Laboratory data

compound, source, cell volume V [Å³]
"CeB6 (CaB6 type, Pm-3m, Z = 1, single crystal, slightly off-stoichiometric, mean Ce0.99B6 or CeB5.84, X-ray diffraction)", lab-measured, 71
"Ni3Sn (DO19 (r), P63/mmc, 8 atoms per cell)", lab-measured, 102.7
"SmBi (Fm-3m, Z = 4)", lab-measured, 257.3
"CaCO3 (Pnma, 20 atoms per cell, diffraction)", lab-measured, 227.1
"La2Co2Se2O3 (I4/mmm, 18 atoms per cell, 10 K, diffraction)", lab-measured, 301.1
"La2In (P63/mmc, 6 atoms per cell, powder)", lab-measured, 194.4
"Mg2TiO4 (spinel, Fd-3m, 56 atoms per cell)", lab-measured, 592.7
"ZnAgAs (C1, F-43m, 12 atoms per cell)", lab-measured, 205.4
"PuS (B1, Fm-3m, 8 atoms per cell)", lab-measured, 169.1
"TmAl2 (Fd-3m, 24 atoms per cell)", lab-measured, 470.1
"V2O5 (Pmn21, Z = 2, diffraction)", lab-measured, 178.8
"CuAs2O4 (trippkeite, P42/mbc, 28 atoms per cell)", lab-measured, 411.4
"C4H4ClN2 (P-1, 44 atoms per cell, 120 K, diffraction)", lab-measured, 472.8
"ScPtIn (P-62m, 9 atoms per cell, single crystal, single-crystal X-ray diffraction)", lab-measured, 171.8
"K2OsBr6 (K2PtCl6 type (J1_1), Fm-3m, Z = 4)", lab-measured, 1099
"YB12 (UB12 type, Fm-3m, 52 atoms per cell)", lab-measured, 422.4
"Li8Sm7Ge10 (Cmmm, Z = 2, 200 K, diffraction)", lab-measured, 983.8
"Co4P4H23C4N4O17F (Cmcm, Z = 4, 295 K, diffraction)", lab-measured, 1980
"TlCo2S2 (I4/mmm, 10 atoms per cell)", lab-measured, 181.3
"NaIn (NaTl type, Fd-3m, 16 atoms per cell)", lab-measured, 390.6
"C8H7N3O4 (P-1, Z = 2, 296 K, diffraction)", lab-measured, 431.5
"SrPd2 (Cu2Mg type (C15), Fd-3m, Z = 8, X-ray diffraction)", lab-measured, 474.6
"PbSe (rock-salt, Fm-3m, 8 atoms per cell)", lab-measured, 232.8
"TiAl3 (metastable L1_2, AuCu3 type, Pm-3m, Z = 1, made by mechanical alloying)", lab-measured, 62.43